First-principles data

BiOsSe (P21/c) was studied in r²SCAN, where its volume per atom equals 21.4 Å^3/atom.
Within r²SCAN, Na4MgH6 (Cc) is found to have a volume per atom of 14.5 Å^3/atom.
Cu2MgSiS4 (Pc) was studied in HSE, where its volume per atom equals 19.0 Å^3/atom. In the lab, Cu2MgSiS4 (Pmn21) shows a volume of 18.83 Å³/atom (293 K, diffraction).
CrCo3 (I4/mmm) was studied in r²SCAN, where its volume per atom equals 11.1 Å^3/atom.